Calculated properties

r²SCAN run on Sr2MnPd3Sb4 in P-4m2 finished: 4d-projected local density of states at the Fermi level per eV per strontium atom = 0.19, 3d-projected local density of states at the Fermi level per eV per manganese atom = 0.28, 4d-projected local density of states at the Fermi level per eV per palladium atom = 0.24, 5s-projected local density of states at the Fermi level per eV per antimony atom = 0.026, 5p-projected local density of states at the Fermi level per eV per antimony atom = 0.36
r²SCAN run on tantalum niobium iron phosphide (TaNb4Fe4P4) in No. 87, (210) surface finished: E_vac − E_F = 4.19 eV
HSE06 run on As1 F1 Se2 Sr1 in No. 129 finished: calculated smallest direct gap = 0.51 eV, calculated electronic band gap E_g with SOC included = 0.42 eV
r²SCAN run on SrCaMgIn in F-43m finished: real part of the dielectric function at 633 nm = -5.7, imaginary part of the dielectric function at 633 nm = 20
r²SCAN run on C1 Eu2 Fe2 Ge2 in No. 12 finished: magnetization M = 1.96 μB per atom
r²SCAN run on B20 nickel monosilicide in No. 198, T = 300 K finished: upper cut-off frequency enclosing 50% of the integrated spectral thermal conductivity κ(ω) = 87 cm⁻¹, upper cut-off frequency enclosing 90% of the integrated spectral thermal conductivity κ(ω) = 160 cm⁻¹
r²SCAN run on CdC7H2O6·3H2O in No. 1 finished: hole effective mass at 18 degrees from the direction perpendicular to the ab plane = 2.2 m_0, hole mass m_h at 16 degrees from [1−10] = 4.2 m_0, hole mass m_h at 12 degrees from [110] = 22 m_0
r2SCAN+rVV10 run on Cd2GeSiAs4 in I-4 finished: Cd 4d PDOS per atom integrated over occupied states = 10, Cd 4d-band center vs. VBM (occupied states) = -8.58 eV, Ge 4s PDOS per atom integrated over occupied states = 1.3, Ge 4s-band center vs. VBM (occupied states) = -9.57 eV, Ge 4p PDOS per atom integrated over occupied states = 2.4, Si 3p PDOS per atom integrated over occupied states = 2.4
r2SCAN+rVV10 with HSE06 band edges run on aluminum telluride (Al2Te5) in No. 12, Sb atom occupying a Te lattice site, Wyckoff position 2a (0, 0, 0) finished: ZPL (h⁺ capture at q = -1) = 0.83 eV, relaxation energy E_rel (hole capture, initial charge -1) = 0.23 eV, average phonon energy for hole capture in charge state -1 = 16 meV, lower bound on the Huang–Rhys factor S for hole capture in charge state -1 = 14.6, classical energy barrier for hole capture by multiphonon emission at charge -1 = 0.41 eV, peak emission energy E_em for hole capture at charge -1 (if radiative) = 0.61 eV
r2SCAN+rVV10 run on strontium iridium antimonide (SrIrSb2) in No. 71 finished: reflectivity at 450 nm = 42 %, reflectivity at 550 nm = 43 %, reflectivity at 633 nm = 42 %, reflectivity at 650 nm = 42 %
r²SCAN run on intermetallic Sr2Mg3Pd2 in No. 12 finished: elastic constant C46 = -0.1 GPa
r²SCAN run on Na2Sr3PuO6 in C2/m finished: calculated band gap E_g = 1.25 eV
r²SCAN run on Ag2 Mg2 O6 Te1 in No. 12 finished: average Ag Bader charge = 0.59 e, average Mg Bader charge = 1.76 e, average Te Bader charge = 3.37 e, average O Bader charge = -1.35 e
HSE06 run on low quartz (silicon dioxide), Cu-C pair (Cu_{i}–C_{Si}) (remark: C_Si–Cu_i(-2) can rearrange into a lower defect; the host may rearrange around C_Si–Cu_i(-2); some electrons of C_Si–Cu_i(-2) may be the host's own; C_Si–Cu_i can rearrange into a lower defect) finished: spin magnetic moment in the -2 charge state = 1 Bohr magnetons
r²SCAN run on intermetallic La4Zn3In in No. 166 finished: ħω_p = 3.23 eV, rms Fermi velocity ⟨v_F²⟩^(1/2) = 3.02 ×10⁵ m/s, ρλ = 16.3 ×10⁻¹⁶ Ω m², lowest plasma frequency ω_p = 2.90 eV, highest plasma frequency ω_p in any direction = 3.38 eV, resistivity–mean free path product along the best axis = 15.1 ×10⁻¹⁶ Ω m²
SevenNet-l3i5 (machine-learned potential) run on Cu3AsSe3 in R3c finished: formation enthalpy = -0.07 eV atom⁻¹ [measured: Cu3AsSe3 (phase not stated): formation enthalpy = -151.5 kJ/mol (298 K, EMF)]
r2SCAN+rVV10 run on Sr4BiAsN in Cmcm finished: As 4p PDOS per atom integrated over occupied states = 4.8, centre of gravity of the occupied As 4p states with respect to the Fermi energy = -0.75 eV, N 2p PDOS per atom integrated over occupied states = 4.7, centre of gravity of the occupied N 2p states with respect to the Fermi energy = -1.17 eV
HSE06 run on intermetallic TaNi2Al(110) surface in No. 225, 6.3 Å thick finished: E_vac − E_F = 4.41 eV
r2SCAN+rVV10 run on rhombohedral Al2O3(01-12) on top of monoclinic Ta2O5(110) finished: work of separation per unit area = 1.36 J/m^2, shortest nearest-neighbor distance across the interface = 1.87 Å, interfacial dipole = -0.392 eV
r²SCAN run on NdFe2Ge2 in I4/mmm finished: net non-4f magnetic moment = 5.36 μB per formula unit, magnetic polarization J with 4f moments omitted = 0.71 T, degree of spin polarisation at the Fermi energy in per cent (4f moments omitted) = -28
r²SCAN run on N1 O1 P1 in No. 145 finished: formation enthalpy = -1.26 eV atom⁻¹ [measured: N1 O1 P1 (alloy, I-42d): formation enthalpy = -371.7 kJ/mol (298 K, high-temperature solution calorimetry in sodium molybdate melt)]
r2SCAN+rVV10 run on Pm-3m MgAg(110) on P42/nmc ZrO2(001), fit 2 (remark: this method failed a lab check: work of separation) finished: work of separation per unit area = 0.969 J/m^2
r²SCAN run on lanthanum magnesium nitride (La6Mg3N) in No. 166 finished: calculated band gap E_g = 0.00 eV
r²SCAN run on Ta2FePtSn2 in I-42d (remark: signs depend on the cell's orientation) finished: piezoelectric constant e14 = 1.16 C m⁻², piezoelectric constant e36 = 1.51 C m⁻²